[r²SCAN+U] Fe2(OH)3Cl in P21/c: cell volume per atom = 11.4 Å^3/atom; vs observed: Fe2(OH)3Cl (Pnma): volume = 11.50 Å³/atom (293 K, diffraction)